Calculated properties

- intermetallic LaNiPdSn2 [P4/nmm, no. 129]: r2SCAN colour parameter L* 74, CIELAB a* 2, CIELAB b* 10, CIELAB chroma 10
- NaLiBrCl [P6_3mc, no. 186]: r2SCAN+rVV10 chlorine electric field gradient (Vzz) 2.35 ×10²¹ V/m², asymmetry parameter η of the Cl EFG tensor 0.00, magnitude of the Cl quadrupole coupling constant 4.65 MHz, position of the highest-frequency peak in the chlorine NQR spectrum 2.32 MHz
- BaRu2BP [I4mm, no. 107]: r2SCAN P 3p orbital occupancy per atom 3.6, phosphorus 3p band centre (filled states only, Fermi level at zero) -4.41 eV
- Y3CuGeSe7 [P63], Tb on Y's site: r2SCAN with HSE06 band edges (remark: 4f levels left out) E(1+/0) - E_VBM 0.03 eV, donor ionization energy (1+/0) 2.04 eV
- gold cobalt sulfide (AuCoS2) [P2/c, no. 13], (010) slab, thickness t = 16.6 Å: HSEsol E_vac − E_VBM 5.4 eV
- silver cobalt sulfide (AgCo2S4) [Fd-3m, no. 227], V_Ag^0 defect, Ag-rich conditions: r2SCAN formation energy before relaxation 1.27 eV, change in total magnetic moment 0.0 μ_B
- Ca2MgTe2S [Immm, no. 71]: BEEF-vdW cell volume per atom 29 A^3/atom
- Zn4(P2S6)3 [C2/m, no. 12], F_S defect, 8j site at (0.08, 0.35, 0.34): HSE06 E(1+/1-) - E_VBM 1.87 eV, E_CBM - E(1+/1-) 0.90 eV
- wurtz-stannite Cu2CdSiS4, under 10 GPa pressure: PBEsol lowest Γ-point phonon frequency excluding acoustic modes (imaginary reported as negative) 31.80 cm⁻¹, average high-frequency dielectric constant 7.868, polarization-averaged long-wavelength refractive index 2.805
- scandium indium selenide (ScInSe2) [R3m, no. 160], self-trapped electron: r2SCAN+rVV10 (remark: no self-trapped carrier was found) polaron self-trapping energy 0.00 eV
- Ba2Fe2P2N [C2/m, no. 12]: r2SCAN effective mass of electrons along the ab-plane normal 0.77 m0, electron effective mass me* along the b direction 1.6 m0, a-axis electron effective mass 2.1 m0
- La4Sb2PTe [P2/m]: r2SCAN+rVV10 ρλ along the worst axis 35.4 ×10⁻¹⁶ Ω m²
- cesium lead tin germanide (Cs4PbSnGe2) [I-4, no. 82]: r2SCAN+rVV10 bulk modulus B 15 GPa
- Zr4AuC2S [P-6m2, no. 187]: r2SCAN density of states at the Fermi level with spin-orbit coupling 0.58 per eV per atom
- SrSeO4 [I4_1/a, no. 88]: r2SCAN average Bader volume of Sr 16.6 Å^3, average Bader volume of Se 7.5 Å^3, average Bader volume of O 14.8 Å^3
- intermetallic SrAg5 [P6/mmm, no. 191], +3% (11-20) biaxial strain: CHGNet 0.3.0 (machine-learned potential) strain energy Es 7.750 meV/atom, mean biaxial stress (tension positive) 1.857 GPa
- magnesium copper aluminum selenide (Mg2CuAlSe4) [I-42m, no. 121], biaxially strained by +3% in the (100) plane, cell otherwise fixed: PBEsol (remark: without LO-TO splitting) ω_max(Γ) 323 cm⁻¹
- C8H6N2 [P2_12_12_1, no. 19]: r2SCAN+rVV10 E_above_hull 231 meV/atom, crystal binding energy relative to isolated atoms 5.28 eV per atom, crystallographic density Dx 1.44 g/cm3
- BaMoPO6 [P312, no. 149]: r2SCAN polycrystalline shear modulus in the Voigt-Reuss-Hill approximation 46.14 GPa, Young's modulus (Voigt–Reuss–Hill average) 122.5 GPa, elastic tensor component C11 261.0 GPa, elastic tensor component C12 144.9 GPa, elastic tensor component C13 55.50 GPa, elastic tensor component C33 133.7 GPa
- BiMnO(PO4) [P2_1/c, no. 14]: r2SCAN+U shear modulus G 40.3 GPa, modulus of elasticity in tension 103 GPa, Poisson ratio 0.28, crystallographic density Dx 5.77 g/cm3, bulk modulus (K) 78.3 GPa, universal elastic anisotropy index 0.52
- lanthanum molybdenum oxide (La3MoO7) [Pmn2_1, no. 31]: r2SCAN+U shortest Mo–O distance 1.89 angstrom, shortest La–O distance 2.34 angstrom
- SrMg5Cu2 [Immm]: r2SCAN 400–700 nm absorption cross section per volume of a sphere in water in the small-particle limit 21 μm²/μm³, 700–1350 nm absorption cross section per volume of a sphere in water in the small-particle limit 3.1 μm²/μm³
- potassium rhodium sulfide (K2Rh3S4) [Fmmm, no. 69]: r2SCAN E_above_hull 17 meV/atom, crystal binding energy relative to isolated atoms 4.14 eV per atom, crystallographic density Dx 4.22 g/cm3
- HfSn3S7Se [R3m], -2.4% biaxial strain in the (0001) plane: TASK me* 0.41 m0
- MgMoO4·H2O [P-1, no. 2], Li_Mg defect: r2SCAN with HSE06 band edges ZPL (e⁻ capture at q = 0) 3.72 eV, relaxation energy for electron capture in charge state 0 2.30 eV, average vibrational quantum for electron capture by a centre of charge 0 100 meV, lower bound on the Huang–Rhys factor S for electron capture in charge state 0 22.9, classical CC-diagram barrier to nonradiative electron trapping by a defect of charge 0 0.22 eV, peak emission energy Eem for electron capture at charge 0 (if radiative) 1.42 eV
- Ag4BrCl6 [Cm, no. 8]: HSE06 largest unsigned sphere-projected magnetic moment among silver sites 0.38 μ_B, largest unsigned sphere-projected magnetic moment among bromine sites 0.28 μ_B, largest unsigned sphere-projected magnetic moment among chlorine sites 0.24 μ_B
- Pm-3m ZrRu(100) on P42/mnm GeO2(100): r2SCAN+rVV10 with HSE06 band edges (remark: this method failed a lab check: a barrier's change between two metals on one substrate) ΦBn 0.00 eV, ΦBp 3.75 eV
- Mg2SiO4(100) with a WC(11-20) overlayer, coincidence cell 2: r2SCAN+rVV10 d_min (film–substrate) 2.14 angstrom, dipole potential step across the interface 2.21 eV
- Y3Pt4Ge4 [Immm]: r2SCAN reflectance at a wavelength of 450 nm 46 %, reflectance at a wavelength of 550 nm 48 %, reflectance at a wavelength of 633 nm 49 %, reflectance at a wavelength of 650 nm 48 %
- Ba2Sr2O(O2)3 [P4/m, no. 83], (120) slab: r2SCAN+rVV10 (remark: a learned potential puts a cut that couldn't be used 0.07 J/m² lower; the crystal distorts in a learned potential) surface ionisation potential from a semi-local functional 3.65 eV, surface χ (semilocal DFT) 0.77 eV
- GdPS4 [I4_1/acd, no. 142]: PBEsol ΔSCF, scaled to measurement estimated E_abs (Ce³⁺, lowest 4f→5d) 3.00 eV
- wurtz-stannite AgCd2GaSe4: r2SCAN+rVV10 Ag 4d orbital occupancy per atom 9.9, DOS-weighted average of E − E_VBM over occupied Ag 4d states -2.92 eV, Cd 4d orbital occupancy per atom 10, DOS-weighted average of E − E_VBM over occupied Cd 4d states -8.18 eV, Ga 4s orbital occupancy per atom 1.0, DOS-weighted average of E − E_VBM over occupied Ga 4s states -7.61 eV